{"formula": "CdZnTe2", "sg": "No. 8", "xc": "r2SCAN+rVV10 and r2SCAN", "electron Fröhlich coupling constant": 0.271, "electron-polaron binding energy Eb [meV]": 6.1, "electron polaron mass [m_e]": 0.11, "hole Fröhlich parameter αh": 0.538, "polaron binding energy Ep (holes) [meV]": 12, "average LO phonon energy [meV]": 23}
{"formula": "PtCu6", "sg": "No. 69", "xc": "PBEsol", "lowest optical-branch frequency at the BZ center (negative for an imaginary mode) [cm-1]": -73.28}
{"formula": "Pb2O(OH)I", "sg": "No. 12", "xc": "r2SCAN shifted to the HSE06 gap + spin-orbit coupling", "calculated optical absorption onset relative to Eg [eV]": 0.29, "direct absorption onset at α = 10 μm⁻¹ [eV]": 3.23, "absorption coefficient at 589 nm from direct transitions [per μm]": 0.00, "ideal solar cell efficiency for a 0.5 μm thick absorber with direct absorption only [%]": 7.6}
{"formula": "barium aluminum borate difluoride (BaAl(BO3)F2)", "sg": "No. 190", "xc": "r2SCAN", "cell volume per atom [Å³/atom]": 12.1, "observed": "BaAl(BO3)F2 (P63/m): volume 12.12 Å³/atom (diffraction)"}
{"formula": "barium metaniobate (BaNb2O6)", "sg": "No. 55", "case": "hole transport", "xc": "r2SCAN + spin-orbit coupling", "(S²σ/τ)_max at T = 300 K [×10¹⁰ W/(m K² s)]": 15, "(S²σ/τ)_max at T = 600 K [×10¹⁰ W/(m K² s)]": 31, "(S²σ/τ)_max at T = 900 K [×10¹⁰ W/(m K² s)]": 43}
{"formula": "Nb2Mo4Si5", "sg": "Ibam", "xc": "r2SCAN", "formation enthalpy [eV/atom]": -0.50}
{"formula": "Y15VSe16S16", "sg": "No. 1", "xc": "r2SCAN", "formation enthalpy [eV/atom]": -1.88}
{"formula": "Ba2Pd4BiSb3", "sg": "No. 115", "xc": "r2SCAN+rVV10", "plasma energy [eV]": 3.66, "Fermi velocity vF (rms) [×10⁵ m/s]": 4.96, "figure of merit ρ0λ [×10⁻¹⁶ Ω m²]": 20.4, "smallest principal plasma frequency [eV]": 1.69, "ωp,max [eV]": 4.32, "product of resistivity and electron mean free path along the most favourable axis [×10⁻¹⁶ Ω m²]": 15.0}
{"formula": "Ag2CdSiSe2S2", "sg": "No. 42", "xc": "r2SCAN", "powder SHG coefficient [pm/V]": 11.5, "max. d_SHG (all polarizations parallel) [pm/V]": 19.9, "Miller coefficient [pm/V]": 0.070}
{"formula": "CuInI4", "sg": "No. 12", "case": "at 8 GPa", "xc": "r2SCAN+D3(BJ)", "cell volume per atom [Å³/atom]": 27.3}
{"formula": "VMoSe4", "sg": "No. 187", "xc": "r2SCAN+rVV10", "valence band effective density of states Nv at 300 K [cm⁻³]": 3.5e+19, "separation of the two highest valence bands in the VBM spin channel [eV]": 0.27, "energy spacing ΔE between the α- and β-spin valence-band tops [eV]": 0.01}
{"formula": "Li8Hg", "sg": "I4/mmm", "xc": "LDA", "remark": "doubtful: the k-mesh, or the interpolation on it, may be too coarse", "average DOS within approximately ±0.2 eV of the Fermi level [states/eV per atom]": 0.413}
{"formula": "AlInP2(112) [zincblende (110)] with a ZrSi2(021) overlayer", "xc": "r2SCAN+rVV10", "smallest cross-interface atomic separation [angstrom]": 2.18, "interface dipole Δ [eV]": 0.50}
{"formula": "LuGeSi", "sg": "No. 63", "xc": "r2SCAN", "cell volume per atom [Å³/atom]": 19.3}
{"formula": "C24H24Cu2N6O12", "sg": "No. 2", "xc": "HSE06", "calculated minimum direct energy gap [eV]": 3.93}
{"formula": "zinc tantalate (ZnTa2O6)", "sg": "No. 5", "xc": "PBEsol", "formation enthalpy [eV/atom]": -2.54}
{"formula": "RbZn4(BO3)3", "sg": "P2/c", "case": "O vacancy, site 4g at 0.04 0.25 0.89", "xc": "r2SCAN with HSE06 band edges", "remark": "further charges may be stable", "E(0/2+) - E_VBM [eV]": 2.09, "E_CBM - E(0/2+) [eV]": 2.67}
{"formula": "AsP3", "sg": "No. 8", "case": "temperature: 300 K", "xc": "r2SCAN+rVV10", "median heat-carrier speed in the most thermally conductive direction [km/s]": 2.6, "median relaxation time of heat-carrying phonons along the highest-κ direction [ps]": 20}
{"formula": "AlInP2(100) [zincblende (110)] on AlInAs2(100) [zincblende (110)]", "xc": "r2SCAN+rVV10 with dielectric-dependent hybrid r2SCAN band edges", "remark": "not checked against measurements", "VBO (AlInP2 relative to AlInAs2) [eV]": -0.57, "CBO (AlInP2 relative to AlInAs2) [eV]": 0.21}
{"formula": "Be2PoTe", "sg": "No. 156", "case": "temperature: 300", "xc": "r2SCAN+rVV10", "lattice thermal conductivity along [001] at 300 K obtained by solving the BTE with r2SCAN force constants [W m-1 K-1]": 26.54}
{"formula": "FeV3(PO4)6", "sg": "No. 146", "xc": "r2SCAN+U", "linear pressure coefficient of Eg [meV/GPa]": 13.1, "calculated hydrostatic deformation potential of the gap (dE_g/dlnV) [eV]": -0.82, "calculated change in the smallest direct energy gap per unit volumetric strain [eV]": -0.71, "relative change in magnetic moment per unit volumetric strain, (dM/M)/(dV/V)": 0.00, "bulk modulus −V(∂P/∂V) [GPa]": 62.7}
{"formula": "Ba4Cu3In", "sg": "No. 25", "xc": "r2SCAN", "ε1 at 633 nm": -5.3, "imaginary part of the dielectric function at 633 nm": 12}
{"formula": "Pd3In", "sg": "No. 221", "case": "+3.6% biaxial (110) strain at constant perpendicular cell length", "xc": "LDA", "average DOS within approximately ±0.2 eV of the Fermi level [states/eV per atom]": 0.815, "mean carrier speed at the Fermi energy [10⁵ m/s]": 3.470, "strain energy [meV atom⁻¹]": 45.15, "⟨σ∥⟩ (tension positive) [GPa]": 11.97}
{"formula": "BaIn2Ge2", "sg": "I4/mmm", "xc": "r2SCAN", "Vzz(Ba) [×10²¹ V/m²]": -1.27, "electric field gradient asymmetry η at the barium nucleus": 0.00, "unsigned quadrupole coupling constant (QCC) of Ba [MHz]": 7.27, "highest NQR transition frequency for Ba [MHz]": 3.63, "Vzz(In) [×10²¹ V/m²]": -4.55, "electric field gradient asymmetry η at the indium nucleus": 0.00}